Calculated properties

formula & symmetry & case & observed & functional & remark & result \\
\hline
AgAlTeS & I212121 & - & - & r²SCAN+rVV10 shifted to the HSE06 gap & - & computed absorption onset relative to the band gap 0.47 eV; absorption threshold for vertical transitions at α = 10 μm⁻¹ 3.50 eV; direct optical absorption coefficient α at λ = 589 nm 0.00 per μm; η_max of an ideal 0.5 μm thick solar cell (direct transitions only) 11.9 % \\
Rb2MnCrS4 & Fddd & - & - & r²SCAN+rVV10 & - & electric field gradient V_zz at S -3.57 ×10²¹ V/m²; asymmetry parameter of the electric field gradient at S 0.85; magnitude of the S quadrupole coupling constant 5.98 MHz; highest S NQR frequency 3.34 MHz \\
PdAu12In6 & R-3 & - & - & PET-OMAD-S (machine-learned potential) & - & ΔH_f -0.1 eV atom⁻¹ \\
Ba2LaZn2TaO8 & P4/mmm & - & - & DFT (r2SCAN) & - & convex hull distance ΔE_hull 30 meV per atom; cohesion energy 5.83 eV atom⁻¹; crystal density 7.35 g/cm3; formation enthalpy with spin-orbit coupling -2.854 eV atom⁻¹ \\
ScAgAu2Al2 & P-3m1 & - & - & DFT (r2SCAN) & - & DOS at E_F 0.43 per eV per atom \\
In3BiTe & P21/m & (10-1) surface, ending in In over In and Bi & - & r²SCAN+rVV10 & - & work function φ 3.9 eV \\
Sn3Ge8Si & P3m1 & +6.75% shear strain between [11-20] and [0001] & - & PET-MAD-S 1.6 (machine-learned potential) & without LO-TO splitting & top zone-centre optical mode 378 cm⁻¹ \\
ε-In2S3 & - & - & In2S3 (β, I41/amd): band gap = 2.0 eV (direct) & hybrid DFT (HSE06) & - & computed band gap 1.5 eV \\
La2GeI2 & P-3m1 & - & - & HSE06+SOC & - & intrinsic S at 300 K -597 uV/K; intrinsic S at 600 K -340 uV/K; intrinsic S at 900 K -240 uV/K \\
pyrite PtN2 & - & -1.6% biaxial strain in the (001) plane & - & WC & doubtful & hole effective mass m_h* harmonically averaged over directions 0.272 m₀ \\
C12H8MnN2O4 & C2/c & - & - & r²SCAN+rVV10 & - & total magnetic moment per atom 0.0 Bohr magnetons per atom \\
Cu3TaTe2Se2 & Cmm2 & - & - & r²SCAN+rVV10 & - & u_rms(Te) along a at 298 K 0.091 Å; rms displacement u_rms of Te along [010] at T = 298 K 0.107 Å; root-mean-square displacement of tellurium along the c axis at 298 K 0.103 Å; u_rms(Se) along a at 298 K 0.105 Å; rms displacement u_rms of Se along [010] at T = 298 K 0.097 Å; root-mean-square displacement of selenium along the c axis at 298 K 0.101 Å \\
amorphous germanium-tellurium-selenium (30 at.% Ge, 38 at.% Te and 32 at.% Se) & - & - & - & r²SCAN with HSE06's shift & a learned potential made the glass & n at 1550 nm 3.227 \\
spinel ZnGa2O4 & - & - & Young's modulus = 227 GPa (polycrystal) & AM05 & - & shear modulus (isotropic average) 82.2 GPa; isotropic Young's modulus 214 GPa; orientation-averaged Poisson's ratio 0.304; stiffness matrix element C11 252 GPa; stiffness matrix element C12 147 GPa; stiffness matrix element C13 147 GPa \\
Ca3MgAl3Ge2 & P-62m & - & - & DFT (r2SCAN) & - & resistivity × MFP, worst axis 31.7 ×10⁻¹⁶ Ω m² \\
Na4EuSi2Se6 & C2 & - & - & r²SCAN+rVV10 & - & depth of the other spin channel's band edge below the valence band maximum 2.27 eV; absolute difference between majority- and minority-spin CBM energies 0.22 eV \\
CdP2 & I4122 & - & - & r²SCAN+SOC & The undoped crystal's own electrons and holes change the coefficient by 10 μV/K or more up to 10¹⁸ per cm³ at 900 K, and the second set's often at heavier doping and lower temperature too. Those values hang on the gap, and on giving electrons and holes the same relaxation time. r2SCAN usually makes a gap too narrow. HSE06 gives these bands a gap of 1.36 eV & intrinsic Seebeck coefficient along the a axis at 600 K 203 uV/K; intrinsic Seebeck coefficient along the a axis at 900 K 129 uV/K; Seebeck coefficient S_c of the undoped material at 600 K -450 uV/K; Seebeck coefficient S_c of the undoped material at 900 K -319 uV/K \\
VRh4Pt4 & I4/mmm & - & - & DFT (r2SCAN) & - & lightness (L*) 90; CIELAB a* (+ red, − green) 0.00; b* value 2; chroma C* 2 \\
GeO & Fm-3m & - & - & DFT-PBEsol & - & volume 13 Å3/atom \\
BaSrZnS3 & Pnma & - & - & r²SCAN+rVV10 & - & hole effective mass along the c axis 1.4 m₀; m_h* along a 1.5 m₀; hole effective mass along [010] 1.8 m₀ \\
W4O4(PO4)5 & Cc & - & - & r²SCAN+U & - & elastic constant C11 68.6 GPa; elastic constant C12 39.3 GPa; elastic constant C13 27.8 GPa; elastic constant C22 126 GPa; elastic constant C23 48.0 GPa; elastic constant C33 98.8 GPa \\
Bi2MgSnO6 & P21/c & - & - & r²SCAN shifted to the HSE06 gap & - & index of refraction for b-polarized light (589 nm) 2.37; RI at 589 nm (close to the ab-plane normal) 2.41; principal refractive index at 589 nm (8° from a) 2.42 \\
Ti2RhAu & P4/mmm & - & - & DFT (r2SCAN) & metallic, and in good metals electrons carry most of the heat & B/G 2.96; longitudinal acoustic velocity 4.90 km s⁻¹; transverse wave speed c_T 2.37 km s⁻¹; Debye sound velocity v_D 2.66 km s⁻¹; Debye characteristic temperature 315 K; minimum lattice thermal conductivity 0.85 W m-1 K-1 \\
Zn(10-10)/ML MoSSe (S side down) junction & - & - & - & r²SCAN+rVV10 & - & vacuum level (VL) shift due to the added sheet -0.317 eV \\
ordered Sr0.25Ca0.75O & Pm-3m & Ca-site vacancy, in the growth that favours it most & - & r²SCAN with HSE06 band edges & - & formation energy at the VBM for charge state +1 3.55 eV; formation energy at the VBM for charge state -1 3.91 eV; formation energy at the VBM for charge state -2 5.07 eV \\
Ba2ScGaO5 & Imma & - & - & DFT (r2SCAN) & - & average QTAIM atomic volume of Ba 23.1 Å3; average QTAIM atomic volume of Sc 8.5 Å3; average QTAIM atomic volume of Ga 9.3 Å3; average QTAIM atomic volume of O 14.7 Å3 \\
4H-SiC channel with a Ba0.7Nb0.3O1.45 dielectric & - & - & - & dielectric-dependent PBE0 & a learned potential made the glass & computed band gap of the dielectric 5.076 eV \\
Ca6SnO8 & Fm-3m & Sn self-interstitial, in the growth that favours it most & - & r²SCAN with HSE06 band edges & - & formation energy at the VBM for charge state +3 -6.23 eV; formation energy at the VBM for charge state +2 -4.45 eV; formation energy at the VBM for charge state +1 -0.20 eV; formation energy at the VBM for charge state 0 3.66 eV; formation energy at the VBM for charge state -1 8.47 eV \\
CaZr2S4 & Cmcm & - & - & DFT (r2SCAN) & - & DOS at E_F 0.36 per eV per atom \\
LaZrN2 & R-3m & - & - & DFT-PBEsol & - & stiffness matrix element C13 133.5 GPa; stiffness matrix element C33 377.4 GPa; stiffness matrix element C44 134.8 GPa; free-carrier plasma energy averaged over all directions 5.480 eV; ω_p (basal plane) 5.481 eV; free-carrier plasma energy in the c direction 5.479 eV \\
HfTaCAs & P63mc & - & - & DFT (r2SCAN) & - & volume 15 Å3/atom \\
Ag4AuIn & C2/m & - & - & DFT (r2SCAN) & - & elastic constant C11 139 GPa; elastic constant C12 92.3 GPa; elastic constant C13 78.5 GPa; elastic constant C22 122 GPa; elastic constant C23 95.3 GPa; elastic constant C33 145 GPa \\